Computed values

With r²SCAN+rVV10, we obtain for diammonium sulfate (space group No. 33) a calculated VBM–CBM gap of 5.95 eV. Calculations on NbMoS2Se2 (space group R3m) with r²SCAN+D3(BJ) yield a D<sub>calc</sub> of 5.795 g/cc, an avg. NN distance r<sub>NN</sub> of 2.478 Å, an a-axis lattice constant of 3.318 Å, a c of 37.06 Å and a mean bond length between the Nb site and its 6 nearest neighbours of 2.516 Å. With PBEsol, we obtain for LaGa<sub>6</sub>Al (space group No. 123) (remark: doubtful) a N(E) within ~0.2 eV of E<sub>F</sub> of 0.382 states/eV per atom. Calculations on LiTaF6 (space group Fm-3m) with r²SCAN+SOC yield a spin-orbit split-off energy of 0.033 eV, a valence-band spin splitting of 0.00 meV, a coefficient α of the SOC-induced valence-band spin splitting of 0.00 eV Å, a conduction-band split-off energy of 0.49 eV and an energy separation of the spin-split conduction bands of 0.00 meV. Calculations on Rb3Ge2TaO8 (space group P-3m1) with r²SCAN yield a cell volume per atom of 16.5 Å^3/atom. With HSE06, we obtain for ScPdSb (space group No. 186) a calculated VBM–CBM gap of 0.00 eV. In experiments on ScPdSb (F-43m), the band gap is 0.23 eV. Calculations on Sr<sub>5</sub>Ga<sub>2</sub>Sn (space group No. 140) with r²SCAN yield a total magnetic moment per atom of 0.17 μB per atom. With r²SCAN, we obtain for Cd<sub>Al</sub> in In<sub>5</sub>AlP<sub>4</sub>As<sub>2</sub> (space group No. 6) (on 1 of 4 sublattice sites) an a-axis lattice constant of 5.920 Å, a cell parameter along the b axis of 4.176 Å, a c of 12.54 Å, an average bond length at the dopant site (4 nearest neighbors) of 2.589 Å and a change in cell volume per atom of 0.821 %. Calculations on Na5AuSe12 (space group P21) with HSE06 yield a calculated VBM–CBM gap of 1.53 eV. With r²SCAN, we obtain for Bi<sub>6</sub>Cr<sub>2</sub>O<sub>15</sub> (space group No. 37) a highest LO frequency of the IR-active modes of 978 1/cm. With r²SCAN, we obtain for barium peroxide (space group No. 64) a valence-band separation E<sub>v1</sub> − E<sub>v2</sub> of 0.00 eV. Calculations on the Rh<sub>4</sub>PtGa<sub>5</sub>(110) surface (space group No. 123) (t<sub>film</sub> = 8.3 Å) with HSE06 (remark: doubtful: it includes the strain energy of another functional's geometry) yield a surface energy per unit area of 1.43 J m-2.